Calculated properties

* cubic boron monoarsenide (BAs), at 12 GPa: GGA-PBEsol average linear CTE at 300 K 2.603 ×10⁻⁶ K⁻¹, average Grüneisen parameter at 300 K 0.691, isobaric heat capacity at 300 K 32.60 J/(mol K), S(298.15 K) 29.84 J/(mol K) [lab value: BAs (F-43m) at ambient pressure: Grüneisen parameter 0.82 (295 K, from measured expansion), heat capacity 32.382 J/(mol K) (298.15 K), standard entropy 31.5 J/(mol K) (298 K); BAs (zinc blende, F-43m) at ambient pressure: linear thermal expansion coefficient 4.2 10⁻⁶/K (300 to 773 K, powder XRD)]
* hcp technetium (Tc) (P6_3/mmc): GGA-PBEsol average linear CTE at 300 K 7.034 ×10⁻⁶ K⁻¹, basal-plane linear expansion coefficient α⊥ at 300 K 7.407 ×10⁻⁶ K⁻¹, linear thermal expansivity along c at 300 K 6.288 ×10⁻⁶ K⁻¹, average Grüneisen parameter at 300 K 2.415, isobaric heat capacity at 300 K 24.65 J/(mol K), S(298.15 K) 32.55 J/(mol K) [lab value: linear thermal expansion coefficient 8.06 10⁻⁶/K (hcp), linear thermal expansion coefficient 7.06 10⁻⁶/K (hcp, along c), heat capacity 24.252 J/(mol K) (298 K)]
* fcc elemental lead (Pb): GGA-PBE average linear CTE at 300 K 27.18 ×10⁻⁶ K⁻¹, average Grüneisen parameter at 300 K 2.458, isobaric heat capacity at 300 K 26.74 J/(mol K), S(298.15 K) 64.15 J/(mol K) [lab value: linear thermal expansion coefficient 29 10⁻⁶/K (at STP), Grüneisen parameter 2.77 (293 K), heat capacity 26.5 J/(mol K) (293 K, approximate), standard entropy 64.81 J/(mol K) (cubic, 298 K)]
* fcc iridium (Ir) (Fm-3m): GGA-PBEsol average linear CTE at 300 K 6.068 ×10⁻⁶ K⁻¹, average Grüneisen parameter at 300 K 2.464, isobaric heat capacity at 300 K 24.86 J/(mol K), S(298.15 K) 35.16 J/(mol K) [lab value: linear thermal expansion coefficient 6.7 10⁻⁶/K (293 to 473 K), Grüneisen parameter 2.4 (close-packed), heat capacity 25.7 J/(mol K) (273 to 373 K, mean over 0-100 C), standard entropy 35.5 J/(mol K) (298.15 K, evaluated compilation)]
* NaCl-type strontium monotelluride (SrTe): LDA average linear CTE at 300 K 14.24 ×10⁻⁶ K⁻¹, average Grüneisen parameter at 300 K 1.443, isobaric heat capacity at 300 K 49.76 J/(mol K), S(298.15 K) 89.68 J/(mol K)
* B1 silver monochloride (AgCl), at 2 GPa: PET-OMAD-S (machine-learned potential) average linear CTE at 300 K 20.32 ×10⁻⁶ K⁻¹, average Grüneisen parameter at 300 K 1.907, isobaric heat capacity at 300 K 50.22 J/(mol K), S(298.15 K) 93.22 J/(mol K) [lab value: AgCl (Fm-3m) at ambient pressure: linear thermal expansion coefficient 30 10⁻⁶/K (293 to 333 K), Grüneisen parameter 2.12 (expansion), heat capacity 51 J/(mol K) (273 K); AgCl (chlorargyrite, Fm-3m) at ambient pressure: standard entropy 96.2 J/(mol K) (298.15 K)]
* rocksalt rubidium chloride (RbCl) (Fm-3m): PET-OMAD-S (machine-learned potential) average linear CTE at 300 K 37.43 ×10⁻⁶ K⁻¹, average Grüneisen parameter at 300 K 1.565, isobaric heat capacity at 300 K 51.62 J/(mol K), S(298.15 K) 95.90 J/(mol K) [lab value: linear thermal expansion coefficient 40.2 10⁻⁶/K (295 K, compiled room-temperature measurements), Grüneisen parameter 1.44, heat capacity 52.38 J/(mol K) (298 K), standard entropy 95 J/(mol K) (298 K)]
* cubic gallium monophosphide (GaP), at 2 GPa: GGA-PBEsol average linear CTE at 300 K 4.119 ×10⁻⁶ K⁻¹, isobaric heat capacity at 300 K 43.42 J/(mol K), S(298.15 K) 51.92 J/(mol K) [lab value: GaP (F-43m) at ambient pressure: heat capacity 44.4 J/(mol K) (298 K), standard entropy 12.28 cal/(mol K) (298 K); GaP (cubic, F-43m) at ambient pressure: linear thermal expansion coefficient 5.3 10⁻⁶/K]